{"compound": "TaW2", "space_group": "I4/mmm, no. 139", "method": "PET-OMAD-S (machine-learned potential)", "remark": "without LO-TO splitting", "highest zone-center phonon frequency [cm-1]": 197}
{"compound": "zinc-blende gallium antimonide", "system": "at 2 GPa", "method": "GGA-PBEsol", "Poisson's ratio (Hill average)": 0.274, "longitudinal speed of sound in a polycrystal [km/s]": 4.263, "transverse speed of sound in a polycrystal [km/s]": 2.380, "elastic Debye temperature [K]": 261.2, "experiment": "GaSb (F-43m) at ambient pressure: longitudinal speed of sound = 4.3 km/s, transverse speed of sound = 2.52 km/s, Debye temperature = 265 K (bulk value); GaSb (sphalerite, F-43m) at ambient pressure: Poisson's ratio = 0.3"}
{"compound": "Bi3O2S2Cl", "space_group": "I4mm, no. 107", "method": "HSE", "calculated band gap [eV]": 1.25}
{"compound": "BaLaFe7", "space_group": "R-3m", "system": "transition: Curie", "method": "PBE force theorem", "Curie-Weiss temperature by the force theorem [K]": 1420, "magnon bandwidth by the force theorem [meV]": 483, "spin-wave stiffness by the force theorem [meV Å²]": 233}
{"compound": "Lu2(CN2)3 (lutetium carbodiimide)", "space_group": "R-3c, no. 167", "method": "r²SCAN", "formation energy [eV/atom]": -0.91}
{"compound": "CsTi2Cl7", "space_group": "I41/amd", "method": "r2SCAN+U+rVV10", "spin polarisation of a current along its best direction [%]": 0.0, "largest altermagnetic splitting [eV]": 0.00, "mean altermagnetic splitting [eV]": 0.000, "lead of the best altermagnetic order over the best other [meV per magnetic atom]": -7.4}
{"compound": "ThTc2Si2", "space_group": "I4/mmm", "method": "r²SCAN", "volume [Å³/atom]": 17.8}
{"compound": "YbSbN2", "space_group": "R-3m, no. 166", "method": "GGA-PBE", "volume [Å³/atom]": 14.7}
{"compound": "NiSi8", "space_group": "R3m", "method": "r²SCAN", "highest vibration at Γ, without the longitudinal shift [cm⁻¹]": 511, "lowest optical vibration [cm⁻¹]": 52, "root-mean-square frequency of the vibrations [cm⁻¹]": 340}
{"compound": "YbCoO3", "space_group": "Pnma", "method": "r2SCAN+U", "density [g/cm³]": 9.21, "energy above competing phases [meV/atom]": 26}
{"compound": "PaGe", "space_group": "Fm-3m, no. 225", "method": "linear response in PBEsol", "electron-phonon coupling λ": 0.14}
{"compound": "Zn3AlSbTe3", "space_group": "R3m", "method": "r2SCAN+rVV10", "formation energy [eV/atom]": -0.43}
{"compound": "Pd5AgP", "space_group": "P4/mmm", "method": "r²SCAN", "mean ε2 of the transitions between bands from 800 to 2500 nm": 34.7, "mean absorption of a small sphere in water from 700 to 1350 nm [μm² per μm³]": 5.1, "mean absorption of a small sphere in water from 400 to 700 nm [μm² per μm³]": 17.7}
{"compound": "MoTaCN", "space_group": "P4/mmm", "method": "GGA-PBEsol", "lowest optical phonon at the zone centre (negative if imaginary) [cm⁻¹]": -148.7}
{"compound": "NaNbMoB6", "space_group": "R3m, no. 160", "method": "r²SCAN", "density [g/cm³]": 5.64, "cohesive energy [eV/atom]": 5.99, "states at Fermi level [per eV per atom]": 0.08}
{"compound": "ZrCd2Pb", "space_group": "P4/mmm, no. 123", "method": "PBEsol with the coupling to phonons", "Sommerfeld coefficient γ [mJ/(mol K²)]": 6.07}
{"compound": "CuAu-ordered Ga0.5Al0.5N", "system": "+1% biaxial strain in the (001) plane", "method": "GGA-PBEsol", "volume [Å³/atom]": 11.0}
{"compound": "CrIr3", "space_group": "Pm-3m, no. 221", "method": "GGA-PBE", "density [g/cm³]": 18.74, "energy above competing phases [meV/atom]": -109, "cohesive energy [eV/atom]": 6.76, "states at Fermi level [per eV per atom]": 0.76}
{"compound": "ordered Sn0.5Ge0.5F2", "space_group": "C2, no. 5", "method": "the Bethe-Salpeter equation (on r2SCAN's bands)", "binding energy of the lowest singlet exciton by the Bethe-Salpeter equation [eV]": 0.777, "height of the first bright exciton above the lowest singlet [meV]": 0.000, "separation of the lowest singlet from the first that isn't dark [meV]": 0.000, "total oscillator strength of the first bright exciton [per nm³]": 4.42, "best-polarised oscillator strength of the first bright exciton [per nm³]": 13.3, "height of the lowest singlet exciton above the lowest triplet [meV]": 1097.5}
{"compound": "AgHgSI", "space_group": "P2/m", "method": "r2SCAN+rVV10", "formation energy [eV/atom]": -0.26}
{"compound": "Na6Pt3H10", "space_group": "Fmmm", "method": "r²SCAN", "net magnetic moment [μB/atom]": 0.00}
{"compound": "Ca3NSb", "space_group": "Pm-3m", "system": "+3.6% uniaxial strain along [001]", "method": "GGA-PBEsol", "shear modulus (Hill average) [GPa]": 50.23, "Young's modulus (Hill average) [GPa]": 116.2, "energy relative to the unstrained cell [meV/atom]": 10.08, "uniaxial stress, positive in tension [GPa]": 3.931, "Poisson's ratio (Hill average)": 0.156}
{"compound": "Li3Al2H8(BH4)", "space_group": "P21/c, no. 14", "method": "r²SCAN", "volume [Å³/atom]": 10.0}
{"compound": "Na2In2GeSe6", "space_group": "Cc, no. 9", "method": "r2SCAN+rVV10", "density [g/cm³]": 4.37, "energy above competing phases [meV/atom]": -3, "cohesive energy [eV/atom]": 3.35, "experiment": "density = 4.38 g/cm³ (monoclinic, calculated from X-ray cell)"}
{"compound": "Ca3Ni4As4", "space_group": "P-6m2", "method": "r²SCAN", "mean absorption of a small sphere in water from 700 to 1350 nm [μm² per μm³]": 5.4, "mean absorption of a small sphere in water from 400 to 700 nm [μm² per μm³]": 33.5}
{"compound": "ScTiRh5P2", "space_group": "P4/mmm, no. 123", "method": "r²SCAN", "density [g/cm³]": 8.59, "energy above competing phases [meV/atom]": 5, "cohesive energy [eV/atom]": 5.76, "states at Fermi level [per eV per atom]": 0.45}
{"compound": "α-cesium chloride", "space_group": "Pm-3m, no. 221", "method": "GGA-PBEsol", "Poisson's ratio (Hill average)": 0.255, "longitudinal speed of sound in a polycrystal [km/s]": 2.833, "transverse speed of sound in a polycrystal [km/s]": 1.625, "elastic Debye temperature [K]": 166.3, "experiment": "Poisson's ratio = 0.266 (CsCl type, 298 K, Hill average from single-crystal constants, ultrasonic pulse), longitudinal speed of sound = 2.82 km/s (CsCl type, 286 K, Hill average from single-crystal constants, ultrasonic pulse), transverse speed of sound = 1.585 km/s (CsCl structure, polycrystal, derived from elastic constants and density, VRH average), Debye temperature = 159.6 K (CsCl type, 293 K, from elastic constants, Hill average from single-crystal constants)"}
{"compound": "ordered Cd0.5Zn0.5S", "space_group": "P-4m2, no. 115", "method": "GW (G0W0@PBE)", "calculated band gap [eV]": 2.39}
{"compound": "Cs4Mg3F10", "space_group": "I4/mmm, no. 139", "method": "r²SCAN", "net magnetic moment [μB/atom]": 0.00}
{"compound": "CsLiCd3O4", "space_group": "Pm", "system": "no spin", "method": "r²SCAN", "density [g/cm³]": 6.04, "cohesive energy [eV/atom]": 3.20}
{"compound": "Li2CaGeO4 (lithium calcium germanate)", "space_group": "I-42m, no. 121", "method": "a calculation of effective masses (r2SCAN on HSE06's structure, without spin-orbit coupling)", "mean hole mass [mₑ]": 3.14, "density-of-states mass of the electrons [mₑ]": 0.49, "electron mass in the lightest direction [mₑ]": 0.41, "electron mass in the heaviest direction [mₑ]": 0.54, "electrons' distance to the next band at their edge [eV]": 2.05, "density-of-states mass of the holes [mₑ]": 3.55}
{"compound": "Cu2O", "space_group": "Pn-3m", "system": "at 5 GPa", "method": "MACE-MPA-0 (machine-learned potential)", "volume [Å³/atom]": 12.7, "experiment": "Cu2O (Pn-3m) at ambient pressure: volume = 12.96 Å³/atom (diffraction)"}